Computed values

Ra2SeF2 in I4/mmm
functional: PET-MAD-S 1.6 (machine-learned potential)
volume: 27.7 Å³ per atom

V12Ni in R-3m
functional: revTPSS
volume: 13.2 Å³ per atom

orthorhombic CsTe in Pbam
functional: SG4
volume: 42.9 Å³ per atom

rhombohedral ScTlTe<sub>2</sub> in R-3m
functional: PET-OMat-S (machine-learned potential)
volume: 32.2 Å³ per atom

La2InGaC2O2 in P3m1
functional: SevenNet-0+D3(BJ) (machine-learned potential)
volume: 16.3 Å³ per atom

Nb7Mo in P4/mmm
functional: HSE06
volume: 17.5 Å³ per atom

HgBeTe2 in I-42d
functional: r2SCAN+rVV10
volume: 27.7 Å³ per atom

Sr3P in R-3m
functional: r2SCAN+rVV10
volume: 45.8 Å³ per atom

monoclinic Sr<sub>3</sub>Pd<sub>3</sub>Ga<sub>8</sub> in C2/m
functional: r2SCAN
volume: 19.8 Å³ per atom

cubic TiPd<sub>7</sub> in Fm-3m, +3% isotropic strain within the (001) plane
functional: GFN1-xTB (tight binding)
volume: 15.7 Å³ per atom

orthorhombic ScTiP in Pnma
functional: r2SCAN
volume: 16.7 Å³ per atom

rhombohedral In<sub>6</sub>WO<sub>12</sub> in R-3
functional: r2SCANh
volume: 12.2 Å³ per atom
expt.: volume = 12.19 Å³/atom (diffraction)

In5PAs4 in I-4, at 3 GPa
functional: PET-OMat-S (machine-learned potential)
volume: 27.5 Å³ per atom

C11H9F3N4O7S in P-1
functional: r2SCAN+rVV10
volume: 10.2 Å³ per atom

monoclinic CsHgAsS<sub>3</sub> in P2<sub>1</sub>/c
functional: r2SCAN+rVV10
volume: 29.3 Å³ per atom
expt.: volume = 29.06 Å³/atom (296 K, diffraction)

rhombohedral Tl<sub>4</sub>CrPu<sub>3</sub>S<sub>8</sub> in R-3m
functional: r2SCAN+rVV10
volume: 25.2 Å³ per atom